According to HSE06+D3, CuSi2P3 [Cc] has a calculated minimum vertical gap between the valence and conduction bands of 0.92 eV, a density ρ of 3.40 g/cm3 and an E_hull (compound itself excluded from the hull) of -37 meV atom⁻¹.

According to r²SCAN+U+rVV10, K2VCl6 [I4/mmm] has a calculated minimum vertical gap between the valence and conduction bands of 0.88 eV.

At the hybrid DFT (HSE06) level, LiMnAs [P4/nmm] shows a calculated minimum vertical gap between the valence and conduction bands of 1.92 eV.

According to DFT (r2SCAN), Zn2ThSe4 [Cccm] has a calculated minimum vertical gap between the valence and conduction bands of 1.89 eV.

According to hybrid DFT (HSE06), Cs4Au3F [I-4m2] has a calculated minimum vertical gap between the valence and conduction bands of 2.33 eV.

According to hybrid DFT (HSE06), Au3RhCl6 [R-3] has a calculated minimum vertical gap between the valence and conduction bands of 2.21 eV.

According to hybrid DFT (HSE06), Na7Ca4Bi5 [I-4] has a calculated minimum vertical gap between the valence and conduction bands of 1.28 eV.

According to hybrid DFT (HSE06), LiBaBi [P-6m2] has a calculated minimum vertical gap between the valence and conduction bands of 0.88 eV.

According to DFT (r2SCAN), CsZrCl3 [P-6m2] has a calculated minimum vertical gap between the valence and conduction bands of 0.52 eV.

According to HSEsol, HgGa2Se4 (mercury gallium selenide) [I-42m] has a calculated minimum vertical gap between the valence and conduction bands of 1.60 eV, a density ρ of 6.24 g/cm3 and an E_hull (compound itself excluded from the hull) of 13 meV atom⁻¹. In the lab, HgGa2Se4 (tetragonal, I-4) shows a density of 6.185 g/cm³ (X-ray density). In the lab, HgGa2Se4 (thiogallate, I-4) shows a smallest direct gap of 1.95 eV (300 K, optical).

At the PBE0 level, GeSiH2Cl6 [Pmn21] shows a calculated minimum vertical gap between the valence and conduction bands of 7.45 eV and a density ρ of 1.57 g/cm3.

At the DFT (r2SCAN) level, HfAuGa [F-43m] shows a calculated minimum vertical gap between the valence and conduction bands of 1.16 eV.

According to hybrid DFT (HSE06), LuSiSe3 [R-3] has a calculated minimum vertical gap between the valence and conduction bands of 2.37 eV.

According to r²SCANh, Li2PbGeS4 [I-42m] has a calculated minimum vertical gap between the valence and conduction bands of 3.22 eV, a calculated energy gap including spin-orbit interaction of 2.29 eV, a density ρ of 4.21 g/cm3 and an E_hull (compound itself excluded from the hull) of -14 meV atom⁻¹. In the lab, it shows a band gap of 2.41 eV and a density of 4.244 g/cm³ (tetragonal, 173 K, calculated from X-ray cell).

According to hybrid DFT (HSE06), Cs2GeO3 (cesium metagermanate) [C2/m] has a calculated minimum vertical gap between the valence and conduction bands of 5.26 eV.

At the hybrid DFT (HSE06) level, NaCuSe [P4/nmm] shows a calculated minimum vertical gap between the valence and conduction bands of 1.19 eV, a density ρ of 4.80 g/cm3 and an E_hull (compound itself excluded from the hull) of 10 meV atom⁻¹.

At the r²SCAN+U level, LiMoO2 [P-1] (no spin) shows a calculated minimum vertical gap between the valence and conduction bands of 1.44 eV.

According to DFT (r2SCAN), K2SrSnI6 [C2] has a calculated minimum vertical gap between the valence and conduction bands of 3.50 eV.

At the hybrid DFT (HSE06) level, CsLi3Hg2S4 [I-4m2] shows a calculated minimum vertical gap between the valence and conduction bands of 2.28 eV.

According to r²SCAN+U, vonsenite (Fe3O2(BO3)) has a calculated minimum vertical gap between the valence and conduction bands of 0.55 eV.

According to hybrid DFT (HSE06), SrGeN2 [I-42d] has a calculated minimum vertical gap between the valence and conduction bands of 3.91 eV.

At the hybrid DFT (HSE06) level, hexagonal InGaO3 shows a calculated minimum vertical gap between the valence and conduction bands of 3.58 eV. In the lab, InGaO3 (β-Ga2O3 type, C2/m) shows a band gap of 3.3 eV (approximate).

At the hybrid DFT (HSE06) level, β-silver cadmium iodide [I-4] shows a calculated minimum vertical gap between the valence and conduction bands of 2.86 eV.

According to DFT (r2SCAN), NaNb3O8 (sodium triniobate) [Ibam] has a calculated minimum vertical gap between the valence and conduction bands of 2.83 eV.

At the hybrid DFT (HSE06) level, defect chalcopyrite magnesium gallium selenide shows a calculated minimum vertical gap between the valence and conduction bands of 2.98 eV. Measurements on MgGa2Se4 (I-4) find a band gap of 2.96 eV (defect chalcopyrite-like, tetragonal, powder, 300 K, UV-Vis-NIR diffuse reflectance).

According to hybrid DFT (HSE06), KBi2ScO6 [R3] has a calculated minimum vertical gap between the valence and conduction bands of 3.20 eV.

According to hybrid DFT (HSE06), LiCd2AlS4 [I-42m] has a calculated minimum vertical gap between the valence and conduction bands of 3.40 eV and a density ρ of 3.56 g/cm3.

At the hybrid DFT (HSE06) level, Rb2NiP2 [I4/m] shows a calculated minimum vertical gap between the valence and conduction bands of 0.80 eV.

According to DFT (r2SCAN), BaBe5P4 [I-4m2] has a calculated minimum vertical gap between the valence and conduction bands of 0.15 eV.

According to DFT (r2SCAN), PbTeO3 (lead tellurite) [R3c] has a calculated minimum vertical gap between the valence and conduction bands of 2.27 eV.

At the HSEsol level, CsAg3Te2 [P-3m1] shows a calculated minimum vertical gap between the valence and conduction bands of 2.82 eV and a density ρ of 5.18 g/cm3.

According to hybrid DFT (HSE06), PbCdF4 [P4/mmm] has a calculated minimum vertical gap between the valence and conduction bands of 5.25 eV.